Calculated properties

formula & space group & case & theory & remark & result & measured \\
\hline
MgFeF6 & P-1 & at 300 K & r2SCAN+U & - & frequency at 50% cumulative lattice thermal conductivity for 100 nm grains 79 cm⁻¹; frequency at 90% cumulative lattice thermal conductivity for 100 nm grains 312 cm⁻¹ & - \\
CaSnB$_2$O$_6$ & R$\bar{3}$, no. 148 & nitrogen on the oxygen site (N$_\text{O}$) & r2SCAN with HSE06 band edges & - & (1+/2+) thermodynamic transition level above the valence band edge 1.11 eV; (1+/2+) thermodynamic transition level below the conduction band edge 4.77 eV; (0/1+) thermodynamic transition level above the valence band edge 1.53 eV; (0/1+) thermodynamic transition level below the conduction band edge 4.35 eV; (1−/0) thermodynamic transition level above the valence band edge 3.18 eV; (1−/0) thermodynamic transition level below the conduction band edge 2.70 eV & - \\
Na2Mn3Cl8 & C2/m & - & r2SCAN+U & - & average volume per atom 24.3 A^3/atom & Na2Mn3Cl8 (R-3m): volume 24.19 Å³/atom (diffraction) \\
glassy La–Al–O (20 at.% La, 20 at.% Al and 60 at.% O) & - & carbon in an interstitial position (C$_\text{i}$) & HSE06 & this method missed its lab check; a learned potential made the glass; often inside a band & site-to-site standard deviation of the vertical transition level (+1 → 0) relative to the valence band maximum 0.34 eV; site-to-site standard deviation of the vertical transition level (-1 → -2) relative to the valence band maximum 0.25 eV & - \\
PtTiS$_4$ & P$\bar{3}$m1, no. 164 & - & r2SCAN+rVV10 & - & unit cell dimension a 3.485 angstrom; cell parameter along the c axis 11.02 angstrom; crystal density 5.316 g cm⁻³; ⟨d$_{NN}$⟩ 2.408 angstrom & - \\
CuRu$_2$W & Pmmm, no. 47 & - & AM05 & - & E$_f$ 0.12 eV atom⁻¹ & - \\
Au$_6$CuCr & P4/mmm, no. 123 & - & r2SCAN & - & interband contribution to ε$_2$ at 3 eV 9.3; interband contribution to ε$_2$ at 5 eV 5.5 & - \\
K$_2$CsTeCl & Cmcm, no. 63 & - & r2SCAN+rVV10 & - & E$_f$ -1.60 eV atom⁻¹ & - \\